Simulation summary

the TaO2(100) (P42/mnm)/InTaO4(010) (P2/c) interface was studied in r2SCAN+rVV10, where its shortest distance across equals 1.97 Å and its interface dipole equals 1.10 eV.
BaSr8In2 (C2/m) was studied in DFT-r2SCAN, where its field gradient Vzz (In) equals -10.6 ×10²¹ V/m², its field gradient's asymmetry (In) equals 0.78, its quadrupole coupling size (In) equals 198 MHz and its highest NQR line (In) equals 31.3 MHz.
Within r2SCAN+rVV10 shifted to the HSE06 gap, RbSb2 (C2/m) is found to have a refractive index at long wavelengths of 2.97, an electronic permittivity of 8.79, a refractive index at 589 nm of 3.85, a birefringence at long wavelengths of 0.649, a birefringence at 589 nm of 1.454 and an onset of direct absorption at 1 per μm of 1.60 eV.
Within r2SCAN+U, Cs5PuO6 (C2/m) is found to have an energy above hull of 0.0 meV/atom and a density of 5.91 g/cm³.
Within DFT-r2SCAN, Y3As2Se (Immm) is found to have a states at the Fermi level of 0.26 per eV per atom.
Within DFT-r2SCAN, LaPd6Te2 (I4mm) is found to have a wavelength (dip in reflectance) of 500 nm and a reflectance (dip in reflectance) of 42 %.
the SrTl(111) (Pm-3m)/NdBO3(011) (Pnma) interface was studied in r2SCAN+rVV10 (remark: this method failed a lab check: work of separation), where its work of separation equals 1.27 J/m².
Within DFT-HSE06, MnSe (manganese monoselenide) (P63/mmc) is found to have a volume of 24.3 Å³ per atom. As measured, MnSe (P63mc) has a volume of 24.70 Å³/atom (diffraction).
Within DFT-r2SCAN, YMoFe (R-3m) is found to have a mean Bader charge (Y) of 1.45 e, a mean Bader charge (Mo) of -0.77 e and a mean Bader charge (Fe) of -0.69 e.
PbU2Se5 (P21/c) was studied in r2SCAN+rVV10, where its volume equals 25.9 Å³ per atom. In experiments on it, the volume is 25.70 Å³/atom (diffraction).
A Cd-on-Se antisite defect (CdSe) in Mg2CdSe3 (Cc) (4a position (0.37, 0.09, 0.12), optimal growth conditions for forming this defect) was studied in r2SCAN+rVV10 with HSE06 band edges, where its formation energy with Fermi level at valence band top (charge -2) equals 9.67 eV.
W substituting for Nb (WNb) in Sc11Nb3O24 (P1) (site at 0.51 0.32 0.65, multiplicity 1, Wyckoff letter a) was studied in r2SCAN with HSE06 band edges (remark: further charges may be stable), where its unpaired electrons (charge +1) equals 0.00 and its unpaired electrons (charge 0) equals 1.